Computed values

formula & symmetry & case & experiment & theory & remark & result \\
\hline
hexagonal nickel(II) sulfide & P6$_3$/mmc & same cell size and shape as NiSe & - & MACE-MPA-0 (machine-learned potential) & - & elastic modulus C$_{11}$ 24.92 GPa; elastic modulus C$_{12}$ 101.3 GPa; elastic modulus C$_{13}$ 38.19 GPa; elastic modulus C$_{33}$ 165.4 GPa; elastic modulus C$_{44}$ -2.90 GPa \\
fcc copper & - & - & C11 168.4 GPa (cubic, single crystal, 298 K), C12 119.9 GPa (single crystal, 298 K), C44 75.8 GPa (fcc, single crystal, listed beside 0 K calculations), Poisson's ratio 0.33 (fcc, polycrystal), longitudinal speed of sound 4.7 km/s (polycrystal, 293 K), transverse speed of sound 2325 m/s (fcc) & LDA & - & elastic modulus C$_{11}$ 247.6 GPa; elastic modulus C$_{12}$ 175.4 GPa; elastic modulus C$_{44}$ 110.3 GPa; polycrystalline Poisson's ratio ν (Hill average) 0.342; isotropic aggregate V$_P$ 5.489 km s⁻¹; polycrystalline transverse sound velocity 2.691 km s⁻¹ \\
hexagonal AuRbTe & P6$_3$/mmc & - & - & PBEsol & - & elastic modulus C$_{11}$ 82.09 GPa; elastic modulus C$_{13}$ 10.95 GPa; elastic modulus C$_{33}$ 30.72 GPa; elastic modulus C$_{44}$ 11.22 GPa \\
tetragonal Cu$_2$MoTi & P4mm & - & - & MACE-MPA-0 (machine-learned potential) & doubtful: the cell is unstable against strain in DFT & elastic modulus C$_{11}$ 156.2 GPa; elastic modulus C$_{12}$ 164.3 GPa; elastic modulus C$_{13}$ 136.7 GPa; elastic modulus C$_{33}$ 285.4 GPa; elastic modulus C$_{44}$ 55.26 GPa \\
rhombohedral NaNCO & R3m & - & - & PBEsol & - & elastic modulus C$_{11}$ 35.12 GPa; elastic modulus C$_{12}$ 13.10 GPa; elastic modulus C$_{13}$ 20.39 GPa; elastic modulus C$_{33}$ 90.80 GPa; elastic modulus C$_{44}$ 0.56 GPa \\
δ-TiH2 & Fm-3m & - & - & PBE & doubtful: the cell is unstable against strain in DFT & elastic modulus C$_{11}$ 132.2 GPa; elastic modulus C$_{12}$ 153.2 GPa; elastic modulus C$_{44}$ -6.30 GPa \\
CuRhO2 & R-3m & on the lattice of CuAlO2 & - & PBEsol & - & elastic modulus C$_{11}$ 327.0 GPa; elastic modulus C$_{12}$ 243.3 GPa; elastic modulus C$_{13}$ 340.8 GPa; elastic modulus C$_{33}$ 736.5 GPa; elastic modulus C$_{44}$ -2.54 GPa \\
trigonal CdSn$_2$SeTe$_2$ & P3m1 & - & - & PET-OMat-S (machine-learned potential) & - & elastic modulus C$_{11}$ 48.71 GPa; elastic modulus C$_{12}$ 29.65 GPa; elastic modulus C$_{13}$ 15.82 GPa; elastic modulus C$_{33}$ 28.72 GPa; elastic modulus C$_{44}$ 1.44 GPa \\
TaRhW2 & P4/mmm & - & - & r2SCAN & doubtful: the cell is unstable against strain in DFT & elastic modulus C$_{11}$ 276.0 GPa; elastic modulus C$_{12}$ 382.1 GPa; elastic modulus C$_{13}$ 205.9 GPa; elastic modulus C$_{33}$ 342.2 GPa; elastic modulus C$_{44}$ 92.89 GPa \\
tetragonal RuZrN & P4/nmm & - & - & PBEsol & doubtful: the cell is unstable against strain in DFT & elastic modulus C$_{11}$ 124.6 GPa; elastic modulus C$_{12}$ 317.8 GPa; elastic modulus C$_{13}$ 74.54 GPa; elastic modulus C$_{33}$ 219.2 GPa; elastic modulus C$_{44}$ 60.00 GPa \\
Ti3Al & P63/mmc & - & C11 183.2 GPa (single crystal, rectangular parallelepiped resonance), C12 87.8 GPa, C13 62.6 GPa (single crystal, rectangular parallelepiped resonance), C33 225.1 GPa (single crystal, rectangular parallelepiped resonance), C44 62.4 GPa & PET-OMAD-S (machine-learned potential) & - & elastic modulus C$_{11}$ -571.4 GPa; elastic modulus C$_{12}$ 828.8 GPa; elastic modulus C$_{13}$ 71.55 GPa; elastic modulus C$_{33}$ 189.0 GPa; elastic modulus C$_{44}$ 10.10 GPa \\